Calculated properties

Ba₆TiO₈ (Fm-3m)
functional: DFT (PBEsol)
average volume per atom: 19.6 Å^3/atom

Rb4Sr3UO8 (R-3m)
functional: r2SCAN meta-GGA
average volume per atom: 19.0 Å^3/atom

Ti₄Cd₃ZnB₇ (P-3m1)
functional: r2SCAN meta-GGA
average volume per atom: 11.9 Å^3/atom

Rb3Y2PuTe6 (C2/m)
functional: r2SCAN+rVV10
average volume per atom: 37.4 Å^3/atom

ScNi4Cu2 (I4/mmm)
functional: r2SCAN meta-GGA
average volume per atom: 12.2 Å^3/atom

La2Rh4Ge3Bi (P-4m2)
functional: r2SCAN meta-GGA
average volume per atom: 19.8 Å^3/atom

FePtSi2 (Pmc21)
functional: r2SCAN meta-GGA
average volume per atom: 13.3 Å^3/atom

Rh₄Ni (I4/m), at 5 GPa
functional: MACE-MPA-0 (machine-learned potential)
average volume per atom: 13.4 Å^3/atom

LaNiGa (P-6m2)
functional: MACE-MPA-0 (machine-learned potential)
average volume per atom: 21.3 Å^3/atom
experiment: LaNiGa (P21/c): volume = 20.64 Å³/atom (diffraction)

SrIrAs (P2₁3)
functional: r2SCAN meta-GGA
average volume per atom: 23.3 Å^3/atom

Zr₂Nb₂CN (P2/m)
functional: DFT (PBEsol)
average volume per atom: 14.8 Å^3/atom

BaYTeSeH (Pmmm)
functional: r2SCAN meta-GGA
average volume per atom: 29.1 Å^3/atom

AlBAs₂ (P-4m2), biaxially strained by -1% in the (001) plane
functional: DFT (PBEsol)
average volume per atom: 17.8 Å^3/atom

SrCa₂S₃ (Immm)
functional: r2SCAN meta-GGA
average volume per atom: 24.6 Å^3/atom

NbNi₃ (Pmmn)
functional: SevenNet-l3i5 (machine-learned potential)
average volume per atom: 12.4 Å^3/atom
experiment: volume = 12.44 Å³/atom (diffraction)

Cu₃PtZn (C2/c)
functional: HSE06 hybrid DFT
average volume per atom: 13.1 Å^3/atom

K₆NbTlAs₄ (Pnma)
functional: r2SCAN+rVV10
average volume per atom: 30.7 Å^3/atom
experiment: volume = 31.54 Å³/atom (293 K, diffraction)

TiPd₇ (Fm-3m), biaxially strained by -1.5% in the (001) plane
functional: HISS
average volume per atom: 14.6 Å^3/atom

Zr₂Ag (I4/mmm)
functional: revPBE+D3
average volume per atom: 20.2 Å^3/atom
experiment: volume = 21.08 Å³/atom (diffraction)

CaBPO5 (P3121)
functional: r2SCAN meta-GGA
average volume per atom: 10.6 Å^3/atom
experiment: volume = 10.65 Å³/atom (diffraction)

KNaBa₂Br₆ (R3)
functional: HSE06 hybrid DFT
average volume per atom: 40.3 Å^3/atom

Ca4PAt5 (C2/m)
functional: r2SCAN+rVV10
average volume per atom: 37.2 Å^3/atom

HfSi₂ (Fddd)
functional: r2SCAN meta-GGA
average volume per atom: 16.0 Å^3/atom
experiment: HfSi2 (Cmcm): volume = 16.23 Å³/atom (diffraction)

CdInCl₃ (Pnma)
functional: r2SCAN+rVV10
average volume per atom: 25.7 Å^3/atom

davemaoite (CaSiO₃) (Pm-3m), -1% axial strain in the [001] direction
functional: MACE-MPA-0+D3(BJ) (machine-learned potential)
average volume per atom: 9.1 Å^3/atom
experiment: unstrained CaSiO3 (P-1): volume = 13.23 Å³/atom (diffraction)

KYZnCl6 (P-31c)
functional: r2SCAN+rVV10
average volume per atom: 28.0 Å^3/atom

Pd4AgP (C2/c)
functional: r2SCAN meta-GGA
average volume per atom: 15.9 Å^3/atom

Ho₄Ga₂AlSi₂ (Cmcm)
functional: r2SCAN meta-GGA
average volume per atom: 21.7 Å^3/atom

MgCd₂Te₃ (Cc)
functional: HSEsol
average volume per atom: 33.7 Å^3/atom

La₄Fe₂Zn₂BC (I4/mmm)
functional: MACE-MPA-0 (machine-learned potential)
average volume per atom: 21.3 Å^3/atom

CaNi₂Rh₃ (P6/mmm)
functional: r2SCAN meta-GGA
average volume per atom: 15.5 Å^3/atom

Zr3Sc3Ru2Au4 (I4/mmm)
functional: r2SCAN meta-GGA
average volume per atom: 18.7 Å^3/atom